Calculated properties

We ran HSE06@PBE on PbInI3 (Cmcm, orthorhombic) and found that its computed Eg is 2.4 eV.
When AlBa3P3 (Pnma, orthorhombic) is calculated with r2SCAN with spin–orbit coupling, the spin-splitting energy ΔE (VB) is 0.00 meV, the valence-band spin-splitting coefficient α is 0.00 eV Å, the magnitude of the conduction-band spin splitting is 0.00 meV and the coefficient α of the linear-in-k spin splitting in the conduction band is 0.00 eV Å.
When YLa3Ba3Se8 (R-3m, rhombohedral) is calculated with r2SCAN+rVV10, the minimum yttrium–selenium bond distance d_min is 2.91 Å, the minimum lanthanum–selenium bond distance d_min is 3.03 Å and the minimum barium–selenium bond distance d_min is 3.23 Å.
When Pd13S3 (Fd-3m, cubic) is calculated with r²SCAN, the mass density is 10.4 g cm⁻³.
We ran r²SCAN on SnNi2Zr2(201) surface (P4/mbm, tetragonal) (Ni-terminated, with Zr beneath) and found that its half the trace of the surface stress tensor (tensile positive) is 2.1 N/m.
We ran r²SCAN on Ca4TlPb3 (P4/mmm) and found that its 3d-projected local density of states at the Fermi level per eV per calcium atom is 0.23, its 6s-projected local density of states at the Fermi level per eV per thallium atom is 0.044, its 6p-projected local density of states at the Fermi level per eV per thallium atom is 0.46, its 6s-projected local density of states at the Fermi level per eV per lead atom is 0.045 and its 6p-projected local density of states at the Fermi level per eV per lead atom is 0.51.
We ran r2SCAN+rVV10 on Bi4RuI2 (I4/m, tetragonal) and found that its C16 is -5.9 GPa.
We ran HSE06+D3 on ilmenite magnesium titanium trioxide and found that its ΔHf is -3.1 eV atom⁻¹. In experiments on it, the formation enthalpy is -1570 kJ/mol (298 K, Kubaschewski's thermochemical tables).
When Pu3SrBr8 (R-3m, rhombohedral) is calculated with HSE, the computed Eg is 1.1 eV.
We ran r²SCAN on AuCu4Ho (F-43m, cubic) and found that its cell volume per atom is 15 A^3/atom.
When Cu2SrGeSe4 (Pmn21, orthorhombic) is calculated with r2SCAN+rVV10, the distance to the convex hull is 80 meV/atom, the crystal binding energy relative to isolated atoms is 3.87 eV atom⁻¹ and the mass density is 5.16 g cm⁻³. In experiments on Cu2SrGeSe4 (orthorhombic, Ama2), the density is 5.279 g/cm³ (single crystal, from X-ray cell).
When Zn4CuPd3La2 (P-4m2, tetragonal) is calculated with r²SCAN, the volume-normalized absorption cross section of a small nanosphere in water (400–700 nm) is 25 μm²/μm³ and the volume-normalized absorption cross section of a small nanosphere in water (700–1350 nm) is 4.7 μm²/μm³.
When n-type carriers in SrF4 (C2/m, monoclinic) is calculated with r2SCAN with spin–orbit coupling (remark: The electrons are so heavy that they may hop rather than move in bands, which the calculation assumes), the Seebeck coefficient α for a doping density of 1e+18/cm³ at 600 K is -893 uV/K, the Seebeck coefficient α for a doping density of 1e+19/cm³ at 600 K is -695 uV/K, the Seebeck coefficient α for a doping density of 1e+20/cm³ at 600 K is -496 uV/K and the Seebeck coefficient α for a doping density of 1e+21/cm³ at 600 K is -296 uV/K.
We ran r2SCAN+rVV10 on BaCaIn2I6 (R3) and found that its ΔHf is -1.3 eV atom⁻¹.
When VCr3GaTe8 (R3m, rhombohedral) is calculated with r2SCAN with spin–orbit coupling, the orbital magnetic moment of vanadium with spins along c is -0.035 μ_B and the mL(V) with spins along the a direction is -0.028 μ_B.
When Zn3MgNa2K2P4 (Fmm2, orthorhombic) ([100] axis strained uniaxially by +3%) is calculated with r²SCAN, the min. optical phonon freq. at Γ (imag. as negative) is 92.10 cm-1.
When PuLa3Rb4Se8 (R-3m, rhombohedral) is calculated with r2SCAN+rVV10, the Vzz at the La nucleus is 4.66 ×10²¹ V/m², the ηQ(La) is 0.19, the modulus of the lanthanum nuclear quadrupole coupling e²Qq/h is 23.2 MHz and the frequency of the uppermost La NQR line is 4.96 MHz.
We ran r²SCAN on ν-dysprosium orthoborate and found that its minimum boron–oxygen bond distance d_min is 1.35 Å and its minimum dysprosium–oxygen bond distance d_min is 2.21 Å.
When holes in the valence band of thortveitite-type indium pyrosilicate is calculated with r2SCAN with spin–orbit coupling (remark: The holes are so heavy that they may hop rather than move in bands, which the calculation assumes), the Seebeck coefficient α for a doping density of 1e+18/cm³ at 300 K is 822 uV/K, the Seebeck coefficient α for a doping density of 1e+19/cm³ at 300 K is 623 uV/K, the Seebeck coefficient α for a doping density of 1e+20/cm³ at 300 K is 425 uV/K and the Seebeck coefficient α for a doping density of 1e+21/cm³ at 300 K is 229 uV/K.
We ran r2SCAN+U+rVV10 on V4CuO11 (Cm, monoclinic) and found that its cell volume per atom is 11 A^3/atom.
We ran r²SCAN on Sn2PtPdHf2 (Pm, monoclinic) and found that its slope of Eg versus pressure is 6.4 meV/GPa, its computed change in band gap per unit volumetric strain is -0.91 eV, its computed derivative of the smallest direct gap with respect to ln V is -1.08 eV and its bulk modulus B is 144 GPa.
We ran HSE on RhPdZnAl (P4mm) (+3% uniaxial strain along [110], other dimensions held) and found that its DOS near EF (about ±0.2 eV) is 0.216 states/eV per atom, its average Fermi velocity is 8.109 10⁵ m/s, its E_strain is 11.05 meV/atom and its applied uniaxial stress (σ > 0 for tension) is 8.261 GPa.
When TiCe2Na3Se6 (C2/m, monoclinic) is calculated with r2SCAN+rVV10, the distance to the convex hull is 40 meV/atom, the crystal binding energy relative to isolated atoms is 4.49 eV atom⁻¹ and the mass density is 4.74 g cm⁻³.
We ran HSE on a complex of a Si self-interstitial and a substitutional Au atom in diamond cubic elemental silicon (Fd-3m, cubic) (remark: shallow levels aren't counted) and found that its minimum stable defect charge q is -1 e.
We ran r²SCAN on CaCo2SiPb (I4mm) and found that its min. optical phonon freq. at Γ (imag. as negative) is 119.6 cm-1.
When Ga2Cu3La3 (Cmcm, orthorhombic) is calculated with r²SCAN, the resistivity–mean free path product along the worst axis is 22.8 ×10⁻¹⁶ Ω m².
We ran r²SCAN on Ag2GeS3 (Cmc21, orthorhombic) (remark: signs depend on the cell's orientation) and found that its EO coefficient r51 is 4.87 pm/V, its EO coefficient r33 is -4.47 pm/V, its EO coefficient r13 is 4.09 pm/V, its EO coefficient r23 is 3.65 pm/V and its EO coefficient r42 is 3.02 pm/V.
When a Ru-on-Rh substitution (site 1 of 2) in Al2CoRh2CrTi2 (P-4m2, tetragonal) (substitution level 1/8) is calculated with MACE-MPA-0 (machine-learned potential), the energy of substitution is 0.3 eV.
When a neutral missing Pd atom in paolovite (SnPd2) (Wyckoff position 4c at (0.17, 0.25, 0.56), Pd-rich limit) is calculated with r²SCAN, the E_f (unrelaxed) is 1.10 eV and the change in total magnetization is 0.0 μ_B.
When diruthenium trioxide (Ru2O3) (C2/m, monoclinic) is calculated with PBEsol+DMFT, the largest long-lived d-shell local moment in the paramagnetic state is 0.130 μ_B, the largest instantaneous d-shell magnetic moment is 1.362 μ_B and the m*/m_band is 1.260.
When GaVTi6 (Amm2, orthorhombic) is calculated with r²SCAN, the plasma energy ħω_p is 1.61 eV, the √⟨v_F²⟩ is 1.47 ×10⁵ m/s, the ρ0λ product is 31.0 ×10⁻¹⁶ Ω m², the ħω_p,min is 1.32 eV, the largest principal value of ωp is 1.85 eV and the product of bulk resistivity and mean free path (ρ0λ) along the optimal axis is 23.1 ×10⁻¹⁶ Ω m².
We ran r²SCAN on Al3Zn3Sc2 (Pmmm, orthorhombic) and found that its average Bader volume of Sc is 11.4 Å³, its average Bader volume of Zn is 18.8 Å³ and its average Bader volume of Al is 18.0 Å³.